Within DFT-r2SCAN, In2S3 (indium(III) sulfide) (space group C2/m) is found to have an atomic volume of 23 A^3/atom. Experiment gives In2S3 (R-3c) a volume of 21.83 Å³/atom (diffraction).

Within SevenNet-l3i5 (machine-learned potential), BaSr2Ti3O9 (space group P-3m1) is found to have an atomic volume of 13 A^3/atom.

Within DFT-r2SCAN, La4Ir (space group Cmce) is found to have an atomic volume of 36 A^3/atom.

LaSc3Co4Ge2Si2 (space group I4mm) was studied in DFT-PBEsol, where its atomic volume equals 16 A^3/atom.

Within GAM, ordered In0.5Al0.25Ga0.25As0.5Sb0.5 (space group Pm) (+3% (001) biaxial strain) is found to have an atomic volume of 32 A^3/atom.

K2CaI4 (space group I4/mmm) was studied in DFT-PBEsol, where its atomic volume equals 46 A^3/atom.

Within DFT-r2SCAN, ordered Hf0.25Zr0.75O2 (space group P-1) is found to have an atomic volume of 12 A^3/atom.

B1 sodium fluoride (-3% (111) biaxial strain) was studied in PET-OMat-S+D3(BJ) (machine-learned potential), where its atomic volume equals 12 A^3/atom. Experimentally, unstrained NaF (Fm-3m) has a volume of 12.44 Å³/atom (303 K, diffraction).